First-principles data

Ca5Cu2N4 (P4/ncc, no. 130)
functional: r²SCAN
valence-band hole effective mass within the ab plane: 14 m_0
m_h* along c: 3.5 m_0

HfNb3Sn2C2 (P3m1, no. 156)
functional: r²SCAN
C11: 242 GPa
C12: 113 GPa
C13: 130 GPa
C33: 269 GPa
C44: 105 GPa
C14: -2.7 GPa

ordered Cd0.5Zn0.5O (Pna21, no. 33), Li-on-Zn substitution (LiZn), growth conditions giving the lowest defect formation energy
functional: r2SCAN with HSE06 band edges
remark: further charges may be stable
formation energy with the Fermi level at midgap: 1.33 eV

NbAu2 (P6/mmm), at 12 GPa
functional: optB88-vdW
lowest optical phonon frequency at Γ (imaginary shown as negative): 55.15 1/cm

LaVGe3 (P63/mmc, no. 194)
functional: r²SCAN
maximum local magnetic moment: 1.59 μB
net magnetization: 0.00 T
magnitude of the spin polarization at the Fermi level: 0.00 %
energy by which FM order is favored over the best competing order: -142 meV per magnetic atom

Li2S2O7 (Pnma, no. 62)
functional: r²SCAN
modulus of rigidity: 21.9 GPa
E: 55.3 GPa
lateral contraction ratio ν: 0.26
volumetric mass density: 2.40 g/cm³
bulk modulus −V(∂P/∂V): 38.1 GPa
universal elastic anisotropy index: 0.54

C6H3I3 (P212121, no. 19), at a pressure of 1.5 GPa
functional: PET-MAD-S 1.6+D3(BJ) (machine-learned potential)
average volume per atom: 17 Å³ per atom
lab value: C6H3I3 (P212121) at ambient pressure: volume = 18.62 Å³/atom (161 K, diffraction)

LaYPd6 (P4/mmm)
functional: r²SCAN
average volume of lanthanum atoms by Bader partitioning: 18.0 Å^3
average volume of yttrium atoms by Bader partitioning: 13.3 Å^3
average volume of palladium atoms by Bader partitioning: 18.6 Å^3

Sr5Cu2O8 (I4/mmm, no. 139)
functional: r²SCAN
maximum phonon frequency: 617 1/cm
highest LO phonon frequency at Γ: 605 1/cm
mean vibrational frequency: 286 1/cm
T_D derived from the average phonon frequency: 548 K
width of the widest forbidden frequency range between phonon bands: 0 1/cm
energy of zero-point lattice vibrations: 53.1 meV atom⁻¹

paraguanajuatite (bismuth(III) selenide)
functional: revPBE
remark: it relaxed far from the starting structure
average volume per atom: 40 Å³ per atom
lab value: volume = 28.38 Å³/atom (diffraction)

ZrTiCu (P4/mmm, no. 123)
functional: r²SCAN
remark: metallic, and in good metals electrons carry most of the heat
Pugh's ductility index (B/G): 2.32
longitudinal wave speed c_L: 5.43 km s⁻¹
v_t: 2.84 km s⁻¹
Debye velocity: 3.18 km s⁻¹
θ_D: 367 K
amorphous limit of the lattice thermal conductivity: 0.93 W/m-K

FeTeS (Pmn21), at 300 K
functional: r²SCAN
phononic part of the thermal conductivity for heat flow along the crystallographic a axis: 18 W/m-K
b-axis lattice thermal conductivity: 13 W/m-K
lattice part of the thermal conductivity along c: 14 W/m-K

ZrPtGa5 (P4/mmm, no. 123)
functional: LDA
electronic density of states near the Fermi level (within about 0.2 eV): 0.377 states/eV per atom

Na3GdI6 (C2, no. 5)
functional: r2SCAN+rVV10
θ_CW: -0.23 K

Sr2Pd4Ga3Ge (P-4m2, no. 115)
functional: r²SCAN
imaginary dielectric function ε_2 (interband only) at 0.5 eV: 98
imaginary dielectric function ε_2 (interband only) at 0.75 eV: 58
imaginary dielectric function ε_2 (interband only) at 1 eV: 42
imaginary dielectric function ε_2 (interband only) at 1.25 eV: 28
imaginary dielectric function ε_2 (interband only) at 1.5 eV: 21
imaginary dielectric function ε_2 (interband only) at 2 eV: 9.6

rock-salt InN (Fm-3m)
functional: r²SCAN
lattice thermal conductivity along the a axis at 300 K from the Boltzmann transport equation with r2SCAN: 14.48 W/m-K
lattice contribution to the thermal conductivity along b at 300 K (Boltzmann transport, r2SCAN meta-GGA): 14.48 W/m-K
phonon thermal conductivity along the c axis at 300 K from r2SCAN Boltzmann transport calculations: 14.48 W/m-K
thermal-conductivity-weighted median phonon mean free path at 300 K from r2SCAN BTE calculations: 55.8 nm
isotope-pure κ_ph at T = 300 K, averaged over directions (BTE, r2SCAN): 14.50 W/m-K
4-phonon to total scattering rate ratio τ_4ph⁻¹/τ_tot⁻¹ for heat-carrying modes at 300 K (r2SCAN): 10 %
lab value: InN (P63mc): thermal conductivity = 1.2 W/(cm K); InN (wurtzite, P63mc): thermal conductivity = 1 W/(cm K) (300 K)

Au2In2SeS3 (C2, no. 5)
functional: r2SCAN + spin-orbit coupling
spin-splitting energy ΔE (VB): 110 meV
conduction-band spin splitting: 13 meV
spin-splitting coefficient α for conduction electrons: 0.70 eV Å

Sr5Ca4 (I4/mmm, no. 139)
functional: r²SCAN
maximum ρλ over the transport axes: 25.3 ×10⁻¹⁶ Ω m²
spin polarization of the current: 0.0 %

TlSbF4 (P21/c, no. 14)
functional: r²SCAN
formation energy: -2.3 eV atom⁻¹

aluminum nitride (AlN) (P42/mnm, no. 136), Al-site vacancy (VAl)
functional: r2SCAN with HSE06 band edges
luminescence band width at 300 K for capture of an electron by the defect with charge -2: 0.58 eV

Y6ScIn5 (Immm)
functional: r²SCAN
nearest-neighbour bond length d(Y–In): 3.16 Å
nearest-neighbour bond length d(Y–Sc): 3.33 Å

Ti6IrSe2 (P-62m, no. 189)
functional: r²SCAN
C11: 244 GPa
C12: 112 GPa
C13: 101 GPa
C33: 222 GPa
C44: 83.5 GPa

LaTh3N4 (Cmmm, no. 65)
functional: r²SCAN
density of states at the Fermi level: 0.38 per eV per atom

Ba4Ga4SnSe12 (P-421c, no. 114)
functional: r2SCAN+rVV10, corrected for spin-orbit coupling
formation energy: -1.4 eV atom⁻¹

PdRh5Te8 (F-43m, no. 216)
functional: r²SCAN
reflectance dip wavelength: 470 nm
R at the reflectance dip: 46 %

K4MnCl6 (Im-3m)
functional: HSE06
calculated minimum direct energy gap: 5.07 eV

Sr3Pd (Cmcm, no. 63)
functional: r2SCAN+rVV10
density of states at the Fermi level: 0.46 per eV per atom

Hf2TiS4Se2, neutral Se antisite on the S site (SeS) (next to 2 Hf and 1 Ti) in a sheet, 27 atoms/cell
functional: r²SCAN
electron affinity (EA): 5.5 eV

P63/mmc Mg(10-10) on Pm-3n Nb3Sn(100)
functional: r2SCAN+rVV10
work of separation W_sep: 2.32 J/m²
d_min (film–substrate): 2.76 Å
work function of Mg minus that of Nb3Sn: -0.105 eV

Rb2LiAlH6 (P-3m1, no. 164)
functional: r²SCAN
average volume per atom: 15 Å³ per atom

P63/mmc Li3P(10-11) on I4/mmm Bi2O2Se(112)
functional: r2SCAN+rVV10 with HSE06 band edges
band offset VBM(Li3P) − VBM(Bi2O2Se): 0.95 eV

strontium scandate (SrSc2O4) (Ama2, no. 40)
functional: r²SCAN
volumetric mass density: 3.372 g/cm³
mean NN distance: 2.035 Å
lattice parameter along the a axis: 8.751 Å
length of lattice vector b: 9.471 Å
c: 5.740 Å
average Sc-site bond length (4 nearest neighbors): 1.975 Å
lab value: SrSc2O4 (Pnma): density = 4.59 g/cm³